Laboratory data

Measurements on MgV2O4 (spinel, Fd-3m, Z = 8) yield a cell volume V of 596.1 Å³.
Measurements on NaInI4 (P21/c, Z = 4, diffraction) yield a cell volume V of 1016 Å³.
By experiment, one obtains for YH18C3S3O18F9 (P63/m, 104 atoms per cell, diffraction) a cell volume V of 1211 Å³.
By experiment, one obtains for Pr2Zn5Pb (Cmcm, 32 atoms per cell, 200 K, diffraction) a cell volume V of 677.4 Å³.
Measurements on CeNi2B2C (I4/mmm, 12 atoms per cell, diffraction) yield a cell volume V of 135.2 Å³.
Measurements on Hg2P2H4O9 (P-1, 34 atoms per cell, diffraction) yield a cell volume V of 380.6 Å³.
By experiment, one obtains for PH4I (PbO type, P4/nmm, Z = 2) a cell volume V of 187.1 Å³.
By experiment, one obtains for Mn9Nb2Ge8 (Pnma, Z = 4, diffraction) a cell volume V of 1102 Å³.
Measurements on HoOCl (P4/nmm, Z = 2, powder) yield a cell volume V of 100.1 Å³.
By experiment, one obtains for TiAlCo2 (Fm-3m, Z = 4, powder X-ray diffraction) a cell volume V of 200.2 Å³.
Measurements on YNiGe3 (orthorhombic SmNiGe3-type, Cmmm, Z = 4, 300 K, Cmmm setting, powder x-ray diffraction with Si reference) yield a cell volume V of 354.4 Å³.
Measurements on SrPd2Ge2 (ThCr2Si2 type, I4/mmm, 10 atoms per cell, polycrystal, powder X-ray diffraction) yield a cell volume V of 198.1 Å³.
By experiment, one obtains for HfFeP (Pnma, 12 atoms per cell) a cell volume V of 165.8 Å³.
By experiment, one obtains for ErGeBiO5 (Pbca, 64 atoms per cell, diffraction) a cell volume V of 887 Å³.
By experiment, one obtains for BaNClO3 (Pnma, 24 atoms per cell, 302 K, diffraction) a cell volume V of 393.9 Å³.
Measurements on Hg3AsSe4Br (P63mc, Z = 2, single crystal, 293 K, single-crystal X-ray diffraction) yield a cell volume V of 488.8 Å³.
By experiment, one obtains for Ba3Ho2O5Cl2 (I4/mmm, 24 atoms per cell, single crystal, 200 K, single-crystal X-ray diffraction) a cell volume V of 478.1 Å³.
Measurements on Mg(P2Rh3)2 (P-6m2, Z = 1, X-ray diffraction) yield a cell volume V of 150.6 Å³.
By experiment, one obtains for BiF3 (D0_3 (BiF3 type), Fm-3m, Z = 4) a cell volume V of 201.7 Å³.
Measurements on Zr2Ni12P7 (P-6, 21 atoms per cell, diffraction) yield a cell volume V of 250.4 Å³.
By experiment, one obtains for NbCr2 (MgZn2 type (C14), P63/mmc, Z = 4) a cell volume V of 169.9 Å³.
By experiment, one obtains for Ba(GaH)2 (P-3m1, 5 atoms per cell) a cell volume V of 87.01 Å³.
By experiment, one obtains for BH2NCl2 (Pnma, 72 atoms per cell, diffraction) a cell volume V of 1041 Å³.
Measurements on YPtBi (F-43m, Z = 4, single crystal, 250 K, single-crystal X-ray diffraction) yield a cell volume V of 294.4 Å³.